DFT results

RuSi4P4 (space group P1), holes; r2SCAN with spin–orbit coupling; Seebeck coefficient at 300 K (doping 1e+18 per cm³): 546 μV/K; Seebeck coefficient at 300 K (doping 1e+19 per cm³): 350 μV/K; Seebeck coefficient at 300 K (doping 1e+20 per cm³): 179 μV/K; Seebeck coefficient at 300 K (doping 1e+21 per cm³): 82 μV/K
AlFe3Zr2 (space group P63/mmc); r2SCAN meta-GGA; nearest neighbours (Fe–Fe): 2.46 Å; nearest neighbours (Fe–Al): 2.56 Å; nearest neighbours (Zr–Fe): 2.96 Å
Au2Pd6Sc (space group P42/mnm); r2SCAN meta-GGA; reflectance (450 nm): 51 %; reflectance (550 nm): 53 %; reflectance (633 nm): 56 %; reflectance (650 nm): 56 %
RbBe2(BO3)F2 (space group R32); HSE06 hybrid DFT; calculated least direct gap: 7.95 eV; calculated band gap with spin-orbit coupling: 7.93 eV [observed: optical gap = 8.18 eV (UV absorption edge), optical gap = 7.75 eV (UV absorption edge)]